Mg14ZnSb [Amm2]
functional: r2SCAN
calculated electronic band gap: 0.0 eV

Rb2LiIrCl6 [P-3m1]
functional: r²SCAN+rVV10 shifted to the HSE06 gap
energy at which direct absorption first reaches 1 per micrometre: 3.76 eV
calculated optical absorption onset relative to Eg: 0.31 eV
energy at which direct absorption first reaches 10 per micrometre: 5.49 eV
direct-transition absorption coefficient α(589 nm): 0.00 per μm
ideal PCE at 0.5 μm absorber thickness (direct transitions only): 0.5 %

FeSi [C2/m], (31-2) surface
functional: r2SCAN
specific surface energy: 1.9 J/m2

Rb3Sc2UTe6 [C2/m]
functional: r²SCAN+rVV10
magnetic moment on the scandium atom: 0.03 Bohr magnetons
magnetic moment on the uranium atom: 2.77 Bohr magnetons

Nb12AuGa3 [Pmmm]
functional: r2SCAN
magnetic moment on the gold atom: 0.03 Bohr magnetons

Mg2Si [Fm-3m], (111) surface
functional: r2SCAN
surface ionization potential: 3.4 eV

beta-Sr2SiO4 [P21/c], interstitial O
functional: r²SCAN with HSE06 band edges
remark: further charges may be stable
luminescence band width at room temperature for capture of an electron by the defect with charge -1: 0.97 eV

CuV3O8 [P-1], (001) surface plane, terminated by a half layer of Cu over O, from the bulk band edges
functional: HSE06
surface ionization potential: 8.0 eV

Ag2HgGeS2Te2 [Aem2]
functional: mBJ
onset of the high-absorption region (α ≥ 10/μm): 1.816 eV
reflectivity at 589 nm: 30.81 %
refractive index n (λ = 589 nm): 3.091
extinction coefficient k at 589 nm: 1.064
refractive index n (λ = 193 nm): 1.891
extinction coefficient k at 193 nm: 1.908

C9H10O3 [P2_1]
functional: r²SCAN+SOC
hole-band spin splitting: 0.00 meV
energy separation of the spin-split conduction bands: 0.00 meV

HgZn2Te3 [Cc], electron transport
functional: HSE06+SOC
maximum PF/τ at room temperature: 1.2 ×10¹⁰ W/(m K² s)
maximum PF/τ at 600 K: 4.1 ×10¹⁰ W/(m K² s)
maximum PF/τ at 900 K: 14 ×10¹⁰ W/(m K² s)

LaTa2Ni9 [R-3m]
functional: r2SCAN
DOS at the Fermi level (SOC included): 0.67 per eV per atom
E_coh (SOC): 5.21 eV per atom

kyawthuite (bismuth antimonate), calculated at 300 K
functional: r2SCAN
frequency at which the normalised accumulated lattice thermal conductivity for 100 nm crystallites reaches 50%: 79 1/cm
frequency at which the normalised accumulated lattice thermal conductivity for 100 nm crystallites reaches 90%: 266 1/cm

Zr2MoO6 [P-1]
functional: r²SCAN+U
E above hull: 74 meV per atom
ρ: 6.08 g/cm^3

K2La2PaSe6 [C2/m]
functional: r²SCAN+rVV10
magnitude of ms(Pa) with SOC: 0.87 Bohr magnetons
total spin magnetization with SOC: 0.93 μB per formula unit

Cu2ScInO4 [P-3m1], Mg_{Cu} center
functional: r²SCAN with HSE06 band edges
remark: further charges may be stable
transition level ε(+1/0) measured from the VBM: 2.04 eV
transition level ε(+1/0) measured down from the CBM: 0.07 eV

MgP2O6 [C2/c], at 600 K
functional: r2SCAN
κL,a: 1.4 W/m·K
κL along b: 1.6 W/m·K
lattice thermal conductivity along the c axis: 1.4 W/m·K

amorphous Ge–Si–Te–Se (42 at.% Ge, 14 at.% Si, 27 at.% Te and 17 at.% Se)
functional: r²SCAN with HSE06's shift
remark: a learned potential made the glass; this method failed a lab check: Tauc gap, between like materials
calculated optical band gap Eg from the Tauc plot: 0.660 eV

Tl3YbSe3 [P21/m]
functional: r²SCAN+rVV10
magnitude of ms(Yb) with SOC: 0.57 Bohr magnetons

YInTeSe [R3m], calculated at 300 K
functional: r²SCAN+rVV10
lattice contribution to the thermal conductivity: 0.94 W/m·K
κ_lat without phonon-isotope scattering: 0.94 W/m·K
κL at 100 nm grain size: 0.73 W/m·K
lattice contribution to the thermal diffusivity: 0.72 mm²/s
volumetric heat capacity at constant volume: 1.30 MJ/(m³ K)
anharmonic phonon line width in % of frequency (heat-capacity-weighted average): 4.3

Ca2Cu3O5 [Cmmm]
functional: r²SCAN shifted to the HSE06 gap
energy at which direct absorption first reaches 1 per micrometre: 3.33 eV
calculated optical absorption onset relative to Eg: 0.56 eV
energy at which direct absorption first reaches 10 per micrometre: 3.33 eV
direct-transition absorption coefficient α(589 nm): 0.00 per μm
ideal PCE at 0.5 μm absorber thickness (direct transitions only): 1.7 %

smirnite (Bi2O2(TeO3)), (100) surface plane
functional: r²SCAN+rVV10
surface ionization potential: 5.7 eV

CaLaCo4Si2 [P-6m2]
functional: r2SCAN
number of electrons in occupied 5d states per La atom: 2.2
barycentre of the filled part of the La 5d band referenced to the Fermi energy: -2.29 eV
number of electrons in occupied 4f states per La atom: 0.2
barycentre of the filled part of the La 4f band referenced to the Fermi energy: -1.95 eV
number of electrons in occupied 3d states per Co atom: 7.8
barycentre of the filled part of the Co 3d band referenced to the Fermi energy: -2.79 eV

Y5P4O [I4]
functional: r2SCAN
remark: metallic, and in good metals electrons carry most of the heat
Pugh's ratio B/G: 1.43
P-wave velocity VP: 5.98 km/s
sound velocity vT (shear mode): 3.59 km/s
Debye velocity: 3.97 km/s
θD: 426 K
glass limit of κ_lat: 0.95 W/m·K

Cu2TiTe3 [C2/m]
functional: r²SCAN+rVV10
modulus of elasticity in shear: 30 GPa
Young's modulus of elasticity: 75 GPa

AgAu5Sb6 [C2/m]
functional: r2SCAN
EFG asymmetry parameter η at the Ag site: 0.23

Y2MgIr2 [Immm]
functional: r2SCAN
unscreened plasma energy of the conduction electrons: 3.70 eV
minimum unscreened plasma energy over polarizations: 3.10 eV
lowest plasmon excitation energy: 12.21 eV
solar absorptance of an opaque sample: 47 %
visible light transmittance of a 10 nm film: 32 %
hyperbolic bandwidth: 0.00 eV

TiNb2WP4 [Pmm2]
functional: r2SCAN
average DOS within approximately ±0.2 eV of the Fermi level: 0.269 states/eV per atom

barium tetragermanate-type BaSi4O9 [P321]
functional: r2SCAN
Ba RMS displacement per axis at 298 K: 0.089 Å
Si RMS displacement per axis at 298 K: 0.059 Å
O RMS displacement per axis at 298 K: 0.075 Å

Ca2TeS [R-3m]
functional: r²SCAN+rVV10
modulus of elasticity in shear: 34.3 GPa
Young's modulus of elasticity: 83.9 GPa
lateral contraction ratio ν: 0.22
ρ: 3.67 g/cm^3
K: 50.6 GPa
universal anisotropy: 0.35

C6H8Cl2N2Ni [P2/c], external pressure of 1.5 GPa
functional: r²SCAN+rVV10
d_max from Cl to its first coordination shell: 2.257 Å
volume change: -6.855 %

β-CuCNS [P6_3mc]
functional: PBEsol
cell volume per atom: 17 Å^3/atom
expt.: CuCNS (Pbca): volume 16.53 Å³/atom (diffraction)